Y2Mn2O7 (Fd-3m, Z = 8, powder) | measured | volume of the conventional unit cell 970.6 Å³
H5C5N3O2 (P21/m, Z = 2, 150 K, diffraction) | measured | volume of the conventional unit cell 290.6 Å³
KTaGeO5 (Pna21, Z = 8, diffraction) | measured | volume of the conventional unit cell 980.1 Å³
NaNiP3O9 (Pcca, Z = 8, 298 K, diffraction) | measured | volume of the conventional unit cell 1423 Å³
TmCrO4 (I41/amd, 24 atoms per cell, diffraction) | measured | volume of the conventional unit cell 305.6 Å³
KMgH3 (cubic perovskite, Pm-3m, 5 atoms per cell, 298 K, XRD) | measured | volume of the conventional unit cell 65.21 Å³
ZrPd3 (P63/mmc, Z = 4, diffraction) | measured | volume of the conventional unit cell 251.9 Å³
Ta3CrS6 (P6322, Z = 2, single crystal, single-crystal X-ray diffraction) | measured | volume of the conventional unit cell 343.6 Å³